Simulation summary

| crystal | symmetry | case | lab value | method | result |
|---|---|---|---|---|---|
| orthorhombic SiS₂ | - | - | volume 24.96 Å³/atom (diffraction) | PBE+D3(BJ) | volume 23.7 Å³ per atom |
| ordered YSc₀.₅Ga₀.₅N₂ | R3̄m | - | - | PBEsol | lowest optical phonon at the zone centre (negative if imaginary) 77.19 cm⁻¹; mean electronic relative permittivity 10.43; mean linear thermal expansion coefficient at 300 K 10.67 10⁻⁶/K; thermal expansion coefficient across the c axis at 300 K 10.87 10⁻⁶/K; thermal expansion coefficient along the c axis at 300 K 10.27 10⁻⁶/K; mean Grüneisen parameter at 300 K 2.189 |
| InNbS₂ | P6̄m2 | - | - | r2SCAN+rVV10, from the optical spectrum | plasma energy of the free electrons 2.18 eV |
| ZnTe | - | - | band gap 2.26 eV (298 K) | LDA | theoretical smallest direct gap 1.333 eV |
| SrRu₂P₂ | I4/mmm | - | - | r2SCAN+rVV10 | density 6.44 g/cm³; energy above competing phases -204 meV/atom; cohesive energy 5.52 eV/atom; states at Fermi level 0.31 per eV per atom |
| HfOCl | Pmmn | - | - | r2SCAN+rVV10 | density 7.01 g/cm³; energy above competing phases 274 meV/atom; cohesive energy 6.22 eV/atom; states at Fermi level 0.33 per eV per atom |
| rocksalt CsF | Fm3̄m | under biaxial strain of -2% in the (001) plane | unstrained CsF (Fm-3m): band gap 9.9 eV | r2SCAN | theoretical band gap 6.09 eV |
| SrAlGeH | P3m1 | - | - | PBEsol | volume 18.8 Å³ per atom |
| Cs₂PtO | P3̄m1 | - | - | HSE06 | volume 27.6 Å³ per atom |
| ordered Mg₀.₇₅Zn₀.₂₅O | P2/c | - | - | r2SCAN | volume 9.4 Å³ per atom |
| Ti₂O₃(CNO)₂ | P1̄ | - | - | r2SCAN+D4 | net magnetic moment 0.00 μB per atom |
| TaWGe | P3m1 | - | - | r2SCAN | elastic constant C13 160.5 GPa; elastic constant C33 254.6 GPa; elastic constant C44 91.74 GPa; Drude plasma energy (mean over directions) 4.524 eV; Drude plasma energy (in the basal plane) 4.231 eV; Drude plasma energy (along c) 5.060 eV |
| Mg(SO₃F)₂·2H₂O | P2₁/c | - | - | r2SCAN+rVV10 | volume 12.0 Å³ per atom |
| LiBGeSe₄ | I4̄ | - | - | PET-OMat-S+D3(BJ) (machine-learned potential) | lowest optical phonon at the zone centre (negative if imaginary) 71.44 cm⁻¹; mean lattice thermal conductivity at 300 K 4.490 W/(m K); lattice thermal conductivity across the c axis at 300 K 4.114 W/(m K); lattice thermal conductivity along the c axis at 300 K 5.242 W/(m K); mean lattice thermal conductivity at 300 K with a single isotope of each element 4.605 W/(m K) |
| LaGeBO5 | P31 | - | - | HSE06 | theoretical least direct gap 6.10 eV |
| antiperovskite Mn4N | Pm-3m | double counting: fixed, kelvin: 600 | - | PBEsol+DMFT at 600 K with a fixed double counting | magnetic ions' share of the states at the poorer edge of the gap by DMFT, taken as 0 if there is no gap or a wide band sets it 0.0 % |